Simulation summary

Compound	Symmetry	System	experiment	Functional	Remark	Theoretical bandgap [eV]
Rb2TeI6	Fm-3m	-	Rb2TeI6 (P4/mnc): optical gap = 1.43 eV (optical)	rev-vdW-DF2	-	1.04
La₃SbAs	Pnma	-	-	r²SCAN+rVV10	-	0.00
OF₂ (oxygen difluoride)	Pnma	at 8 GPa	-	mTASK	-	3.98
NbRb₅S₄Cl₂	Amm2	-	-	HSE06	-	3.49
magnesium cadmium zinc telluride Mg₂CdZnTe₄	Cm	-	-	r2SCAN	-	1.94
HgCu₂GeSeS₃	Cm	-	-	r²SCANh	-	0.85
calcium aluminum silicide CaAl₃Si	I4mm	-	-	r2SCAN	-	0.00
rubidium sodium neptunium fluoride Rb₂NaNpF₆	C2/m	-	-	r²SCAN+U	-	1.93
HoN	Fm-3m	on the r2SCAN structure	HoN (Fm-3m): smallest direct gap = 1.48 eV (film, optical spectroscopy)	r²SCAN0	4f levels left out	1.81
TiSTe	P-3m1	-3% biaxial strain in the (0001) plane	-	HSE06	-	0.00
Ag₂SrSiS₄	I222	-	Ag2SrSiS4 (tetragonal Ag2BaGeS4 type, I-42m): band gap = 2.08 eV (powder, diffuse reflectance)	HSE06	-	1.71
Al₂MgTe₃Se	Aem2	-	-	HSE06	-	1.65
Bi7Fe3Ti3O21	Cm	-	-	HSE06	-	3.35
Na2PuS3	C2/m	-	-	HSE06	-	1.56
intermetallic VW₈Mo₄(101̄1) slab	R3̄m	film 7.6 angstroms in thickness	-	HSE06	-	0.00
BaMnF₄ (barium manganese fluoride)	I4/mcm	-	-	r²SCAN+U	-	3.60